Task: estimate the r²SCAN result for Zr6FeP2 (P-62m).
Answer: formation energy relative to the convex hull 88 meV atom⁻¹, cohesive energy per atom 5.84 eV/atom, total density of states (TDOS) at E_F 0.67 per eV per atom, Sommerfeld parameter γ from the bare DOS at E_F 14.13 mJ/(mol K²) and ρ 6.55 g/cm3

Q: What does r²SCAN give for La2Cu3Au2 (C2/m, no. 12)?
A: The formation energy relative to the convex hull is 64 meV atom⁻¹, the cohesive energy per atom is 4.23 eV/atom, the total density of states (TDOS) at E_F is 0.51 per eV per atom, the Sommerfeld parameter γ from the bare DOS at E_F is 8.47 mJ/(mol K²), the ρ is 9.61 g/cm3 and the formation energy E_f calculated with spin–orbit coupling (SOC) is -0.473 eV/atom.

Task: estimate the r²SCAN result for YAuGe (P-62m, no. 189).
Answer: formation energy relative to the convex hull 35 meV atom⁻¹, cohesive energy per atom 4.69 eV/atom, total density of states (TDOS) at E_F 0.12 per eV per atom, Sommerfeld parameter γ from the bare DOS at E_F 0.87 mJ/(mol K²), ρ 9.72 g/cm3 and formation energy E_f calculated with spin–orbit coupling (SOC) -0.897 eV/atom
Measurements on YAuGe (P63mc) find a Sommerfeld coefficient of 0.66 mJ/(mol K²) (down to 0.5 K, from the heat capacity, on a single crystal).

Q: What does PBEsol+DMFT give for FeB-type TiB (+4.5% uniaxial strain along [100])?
A: The Sommerfeld constant is 2.676 mJ/(mol K²).
Experiment gives unstrained TiB (Pnma) a Sommerfeld coefficient of 2.96 mJ/(mol K²).

Task: estimate the PBEsol+DMFT result for Nb2GeSe2 (R-3m, no. 166).
Answer: Sommerfeld constant 7.190 mJ/(mol K²)

Q: What does r²SCAN give for WRh3Ir2 (Pmmn)?
A: The formation energy relative to the convex hull is 48 meV atom⁻¹, the cohesive energy per atom is 6.61 eV/atom, the total density of states (TDOS) at E_F is 0.94 per eV per atom, the Sommerfeld parameter γ from the bare DOS at E_F is 13.20 mJ/(mol K²), the ρ is 17.14 g/cm3 and the formation energy E_f calculated with spin–orbit coupling (SOC) is -0.190 eV/atom.

Q: What does r²SCAN give for Li2WO4-IV?
A: The phonon entropy S_ph(50 K) is 9.1 J/(mol K), the phonon entropy S_ph(100 K) is 29.4 J/(mol K), the phonon entropy S_ph(200 K) is 78.4 J/(mol K), the phonon entropy S_ph(298 K) is 123.9 J/(mol K), the phonon entropy S_ph(600 K) is 226.1 J/(mol K) and the phonon entropy S_ph(1000 K) is 310.1 J/(mol K).
As measured, Li2WO4 (trigonal, R-3) has a standard entropy of 113 J/(mol K).

Task: estimate the r2SCAN+rVV10 result for RbAgBrCl2 (P4/mmm, no. 123).
Answer: formation energy relative to the convex hull 8 meV atom⁻¹, cohesive energy per atom 2.87 eV/atom, total density of states (TDOS) at E_F 0.24 per eV per atom, Sommerfeld parameter γ from the bare DOS at E_F 2.80 mJ/(mol K²) and ρ 4.20 g/cm3

Q: What does PBEsol+DMFT give for ScCo3B2 (P6/mmm, no. 191) (+2% uniaxial strain along [11-20])?
A: The Sommerfeld constant is 8.778 mJ/(mol K²).

Task: estimate the r²SCAN result for Ta4SiSb2 (I4/mcm).
Answer: formation energy relative to the convex hull 31 meV atom⁻¹, cohesive energy per atom 6.29 eV/atom, total density of states (TDOS) at E_F 0.59 per eV per atom, Sommerfeld parameter γ from the bare DOS at E_F 9.80 mJ/(mol K²), ρ 12.49 g/cm3 and formation energy E_f calculated with spin–orbit coupling (SOC) -0.359 eV/atom

Task: estimate the r²SCAN result for Sr2AgAu3In4 (P-4m2, no. 115).
Answer: formation energy relative to the convex hull 26 meV atom⁻¹, cohesive energy per atom 3.19 eV/atom, total density of states (TDOS) at E_F 0.44 per eV per atom, Sommerfeld parameter γ from the bare DOS at E_F 10.4 mJ/(mol K²), ρ 8.87 g/cm3 and formation energy E_f calculated with spin–orbit coupling (SOC) -0.568 eV/atom

Task: estimate the r²SCAN result for Ni3PdSi4 (P21/m).
Answer: phonon entropy S_ph(50 K) 9.6 J/(mol K), phonon entropy S_ph(100 K) 46.4 J/(mol K), phonon entropy S_ph(200 K) 130.4 J/(mol K), phonon entropy S_ph(298 K) 196.0 J/(mol K), phonon entropy S_ph(600 K) 326.4 J/(mol K) and phonon entropy S_ph(1000 K) 426.4 J/(mol K)

Q: What does r²SCAN give for ThSi2-type YSi2 (I41/amd, no. 141)?
A: The ρ(300 K) is 4.11 g/cm3, the static bulk modulus B_0 is 87 GPa, the incompressibility at 0 K is 88 GPa, the incompressibility at 300 K is 88 GPa, the isobaric heat capacity at 300 K is 70.5 J/(mol K) and the mass-specific heat capacity at 300 K is 0.486 J/(g K).
Experiment gives it a density of 4.39 g/cm³ (tetragonal, theoretical density).

Task: estimate the r²SCAN result for ReBe22 (Fd-3m).
Answer: phonon entropy S_ph(50 K) 2 J/(mol K), phonon entropy S_ph(100 K) 23 J/(mol K), phonon entropy S_ph(200 K) 122 J/(mol K), phonon entropy S_ph(298 K) 242 J/(mol K), phonon entropy S_ph(600 K) 554 J/(mol K) and phonon entropy S_ph(1000 K) 823 J/(mol K)

Task: estimate the r²SCAN result for Mg6Ni16As7 (Fm-3m).
Answer: formation energy relative to the convex hull 8 meV atom⁻¹, cohesive energy per atom 3.96 eV/atom, total density of states (TDOS) at E_F 0.42 per eV per atom, Sommerfeld parameter γ from the bare DOS at E_F 29.0 mJ/(mol K²) and ρ 7.16 g/cm3

Task: estimate the r2SCAN, harmonic, at constant volume result for AgSbO3 (Pmma).
Answer: C_V(298 K) from r2SCAN harmonic phonons 97.5 J/(mol K)

Q: What does r²SCAN give for MnCoIrSi (F-43m, no. 216)?
A: The C_v(50 K) is 16.0 J/(mol K), the C_v(100 K) is 48.0 J/(mol K), the C_v(200 K) is 80.0 J/(mol K), the C_v(298 K) is 90.0 J/(mol K), the C_v(600 K) is 97.2 J/(mol K) and the C_v(1000 K) is 98.8 J/(mol K).

Q: What does r²SCAN give for La15In4Al (P4/mmm, no. 123)?
A: The formation energy relative to the convex hull is 13 meV atom⁻¹, the cohesive energy per atom is 3.96 eV/atom, the total density of states (TDOS) at E_F is 1.27 per eV per atom, the Sommerfeld parameter γ from the bare DOS at E_F is 59.8 mJ/(mol K²) and the ρ is 6.59 g/cm3.

Q: What does r²SCAN give for MgIr3P2 (C2/m)?
A: The formation energy relative to the convex hull is 61 meV atom⁻¹, the cohesive energy per atom is 5.54 eV/atom, the total density of states (TDOS) at E_F is 0.24 per eV per atom, the Sommerfeld parameter γ from the bare DOS at E_F is 3.42 mJ/(mol K²), the ρ is 12.14 g/cm3 and the formation energy E_f calculated with spin–orbit coupling (SOC) is -0.536 eV/atom.

Q: What does PBEsol+DMFT give for NiPd3Au2Zn2 (Fmmm)?
A: The Sommerfeld constant is 25.936 mJ/(mol K²).

Q: What does PBEsol+DMFT give for Sc2CrMnCSi2 (Cm, no. 8)?
A: The Sommerfeld constant is 11.536 mJ/(mol K²).

Q: What does PET-OMAD-S (machine-learned potential) give for alpha-OsP4?
A: The lowest optical phonon frequency at Γ (imaginary shown as negative) is 142.0 cm⁻¹, the isotropically averaged linear thermal expansion coefficient (TEC) at 300 K is 5.517 ppm/°C, the Grüneisen γ(300 K) is 1.208, the isobaric heat capacity C_p at T = 300 K is 102.45 J/(mol K) and the third-law entropy at 298.15 K is 100.20 J/(mol K).

Task: estimate the GGA-PBEsol result for A15 Cr3Pt.
Answer: lowest optical phonon frequency at Γ (imaginary shown as negative) 86.94 cm⁻¹, isotropically averaged linear thermal expansion coefficient (TEC) at 300 K 7.725 ppm/°C, Grüneisen γ(300 K) 2.034, isobaric heat capacity C_p at T = 300 K 97.24 J/(mol K) and third-law entropy at 298.15 K 120.28 J/(mol K)

Task: estimate the r2SCAN, harmonic, at constant volume result for Sc7B8O3 (P-3m1, no. 164).
Answer: C_V(298 K) from r2SCAN harmonic phonons 310 J/(mol K)